DFT results

| formula | space group | system | experiment | functional | remark | result |
|---|---|---|---|---|---|---|
| Cr2NiO6 | P-1, triclinic | - | - | r²SCAN+U shifted to the HSE06 gap | - | calculated blueshift of the absorption onset from the bandgap 0.09 eV; direct-transition absorption onset at α = 10 × 10⁴ cm⁻¹ 3.28 eV; α_direct at λ = 589 nm 0.00 per μm; ideal solar cell efficiency for a 0.5 μm thick absorber with direct absorption only 9.9 % |
| In2SbAs | P-4m2 | -0.5% uniaxial strain along [110] | - | PBEsol | - | strain energy 0.062 meV per atom; σ (uniaxial, tension positive) -0.155 GPa |
| Rb3Se6U2Zr | C2/m, monoclinic | - | - | r²SCAN+rVV10 | - | U-site μ_spin magnitude (incl. SOC) 2.45 μB; Zr-site μ_spin magnitude (incl. SOC) 0.54 μB |
| Rb2PdI2Br4 | I4/mmm | - | - | r²SCAN+rVV10 and r²SCAN | - | band center of the strongest IR absorption 62 1/cm; absolute infrared intensity of the most intense band 634 km/mol; combined IR intensity of all vibrational modes 1080 km/mol; highest polar LO phonon frequency 263 1/cm |
| Ga11Ti4Zn | P4mm, tetragonal | - | - | r2SCAN | - | unscreened free-electron (Drude) plasma energy 3.89 eV; lowest of the three principal unscreened plasma energies 2.52 eV; ħω of the lowest plasmon 15.17 eV; fraction of incident sunlight absorbed by an opaque specimen 44 %; T_vis of a 10 nm film 14 %; hyperbolic window width 0.00 eV |
| baddeleyite (O2Zr) | - | nearest-neighbor C_O–Si_Zr pair | - | r2SCAN | the host may rearrange around C_O–Si_Zr(+6); C_O–Si_Zr(+6) may not be converged | trap level Et − Ev (6+/4+) 1.14 eV |
| Ba8InPdPt2 | P2/m, monoclinic | - | - | r2SCAN | - | N(EF) including spin-orbit coupling 0.53 per eV per atom |
| CsK2RbS2 | P4mm, tetragonal | - | - | r²SCAN+D3(BJ) | - | me* 0.33 m_e |
| InLiO7P2 | P2_1, monoclinic | p-type carriers | - | r²SCAN with spin–orbit coupling | The holes are so heavy that they may hop rather than move in bands, which the calculation assumes | thermopower at 300 K for a doping level of 1e+18 cm⁻³ 769 μV/K; thermopower at 300 K for a doping level of 1e+19 cm⁻³ 571 μV/K; thermopower at 300 K for a doping level of 1e+20 cm⁻³ 372 μV/K; thermopower at 300 K for a doping level of 1e+21 cm⁻³ 174 μV/K |
| wurtzite MgS | P6_3mc, hexagonal | - | - | r2SCAN | - | EFG Vzz (Mg) 0.147 ×10²¹ V/m²; Mg-site field-gradient asymmetry parameter 0.00; Mg quadrupolar coupling magnitude 0.707 MHz; highest Mg NQR frequency 0.212 MHz; EFG Vzz (S) -0.154 ×10²¹ V/m²; S-site field-gradient asymmetry parameter 0.00 |
| Cs2F6LiMo | Fm-3m, cubic | - | - | r²SCAN+U | - | per-atom electron population of the occupied Cs(5p) states 5.9; occupied Cs 5p band centre relative to the VBM -6.44 eV; per-atom electron population of the occupied Mo(4d) states 3.9; occupied Mo 4d band centre relative to the VBM -2.30 eV; per-atom electron population of the occupied F(2p) states 5.7; occupied F 2p band centre relative to the VBM -3.73 eV |
| O13P4Y2 | C222_1, orthorhombic | - | - | r2SCAN | - | Pugh's ratio B/G 2.09; longitudinal speed of sound 6.21 km/s; S-wave velocity VS 3.35 km/s; average speed of sound 3.74 km/s; Debye temperature (ΘD) 465 K; minimum phonon thermal conductivity 1.2 W/m-K |
| AlIn2Pt2RhZr3 | Amm2, orthorhombic | - | - | r2SCAN | - | interband ε2 at 3 eV 18; interband ε2 at 5 eV 10 |
| non-crystalline ZnGeOx (Zn:Ge = 72:28) | - | - | - | r²SCAN+rVV10 | a learned potential made the glass | Cahill-Pohl lower limit to the thermal conductivity at 300 K 0.91 W/m-K; κ_min (Cahill-Pohl, high-T limit) 1.0 W/m-K; longitudinal sound speed cL 4.92 km/s; transverse sound velocity vt 2.42 km/s |
| NaCl-type GaTe | - | +2.25% [001]/[110] shear strain | - | PET-MAD-S 1.6 (machine-learned potential) | - | lowest Γ-point phonon frequency excluding acoustic modes (imaginary reported as negative) 64.56 1/cm |
| FeFrO8Se2 | R-3, rhombohedral | - | - | r²SCAN+U | - | per-atom electron population of the occupied Fe(3d) states 5.6; occupied Fe 3d band centre relative to the VBM -5.53 eV; per-atom electron population of the occupied Se(4p) states 1.4; occupied Se 4p band centre relative to the VBM -5.21 eV; per-atom electron population of the occupied O(2p) states 4.9; occupied O 2p band centre relative to the VBM -2.14 eV |
| Ba2InScTe5 | Cmc2_1, orthorhombic | - | - | r²SCAN with spin–orbit coupling | - | VB spin splitting 0.00 meV; valence-band spin-splitting coefficient α 0.23 eV Å; spin splitting of the conduction band 10 meV; spin-splitting coefficient α for conduction electrons 0.50 eV Å |
| Mg6GaAl | P4/mmm | - | - | mBEEF | doubtful: it includes the strain energy of another functional's geometry | enthalpy of formation -0.03 eV atom⁻¹ |
| Rh2FeGe | I4/mmm | - | - | r2SCAN | - | G 80.7 GPa; Young's modulus E 216 GPa; Poisson's ratio 0.34; density 10.3 g/cm3; modulus of hydrostatic compression 221 GPa; universal elastic anisotropy (AU) 0.69 |
| Pd4Te3Se2 | C2/m | - | - | r2SCAN | - | absorption cross section per unit volume of a small sphere in water from 400 to 700 nm 21 μm²/μm³; absorption cross section per unit volume of a small sphere in water from 700 to 1350 nm 2.8 μm²/μm³ |
| S3SeSr4 | C2/m, monoclinic | point defect N_Se | - | HSE06 | - | trap level Et − Ev (+/0) 0.77 eV; trap depth Ec − Et (+/0) 2.51 eV; trap level Et − Ev (0/-) 1.69 eV; trap depth Ec − Et (0/-) 1.59 eV |
| LaRh3Sn2 | P6/mmm, hexagonal | - | - | r2SCAN | - | perceptual lightness L* 76; a* value 14; CIELAB b* 1; chroma (C*ab) 14 |
| CuNbRhTa | Pmmm, orthorhombic | - | - | r2SCAN | - | absorption cross section per unit volume of a small sphere in water from 400 to 700 nm 15 μm²/μm³; absorption cross section per unit volume of a small sphere in water from 700 to 1350 nm 3.5 μm²/μm³ |
| F6PdSrZn | P312, trigonal | (11-20) surface, top layer F, then F and F, from the bulk band edges | - | HSE06 | - | surface electron affinity 4.35 eV |
| LiHSe | Cc | +0.8% uniaxial strain along [001] | - | optB88-vdW | - | volume per atom 18.2 Å³ per atom |
| Co2Te2BrCl | Pmm2 | - | - | r²SCAN+rVV10 | - | first-neighbor distance r(Co–Cl) 2.32 Å; first-neighbor distance r(Co–Br) 2.41 Å; first-neighbor distance r(Co–Te) 2.50 Å |
| non-crystalline Ge–Se–S (28 at.% Ge, 49 at.% Se and 23 at.% S) | - | - | - | r²SCAN with HSE06's shift | a learned potential made the glass | index of refraction (n) for 1550 nm light 2.290 |
| La2O6PdZn | P2_1/c, monoclinic | point defect F_O, position 4e, fractional coordinates 0.34, 0.21, 0.05, with the crystal's decomposition phases as atomic reservoirs | - | r²SCAN with HSE06 band edges | - | formation energy (charge +1, Fermi level at VBM) -0.54 eV; formation energy (charge 0, Fermi level at VBM) 1.60 eV; formation energy (charge -1, Fermi level at VBM) 4.44 eV |
| 27R-CSi | R3m, rhombohedral | +1.6% equibiaxial strain in (0001), other strain components zero | unstrained CSi (3C (zinc blende), F-43m): highest zone-centre phonon = 797.5 cm⁻¹ (292 K, FTIR reflectance) | r2SCAN | without LO-TO splitting | highest phonon wavenumber at q = 0 (without LO–TO splitting) 943 1/cm |
| Cl6NaOs | R-3, rhombohedral | - | - | r²SCAN+rVV10 | - | magnetic moment 0.00 μB per atom |
| Pu2H2IBr3 | P3m1 | - | - | r²SCAN+rVV10 | - | EFG Vzz (I) 10.1 ×10²¹ V/m²; I-site field-gradient asymmetry parameter 0.28; I quadrupolar coupling magnitude 168 MHz; highest I NQR frequency 49.8 MHz |
| Ge3N4Y2 | P-42_1m, tetragonal | - | - | HSE06 | - | calculated lowest direct bandgap 2.12 eV; density 5.49 g/cm3 |